Simulation summary

According to r²SCAN, SrCa2Ag in Cmcm has a bulk modulus of 21 GPa. According to r2SCAN+rVV10, ruthenium(III) bromide in No. 59 has a bulk modulus of 19 GPa. When RuBr3 (Pmmn) is measured, the bulk modulus is 14 GPa (beta, chain structure with Ru-Ru dimers, 300 K, high-pressure synchrotron powder XRD).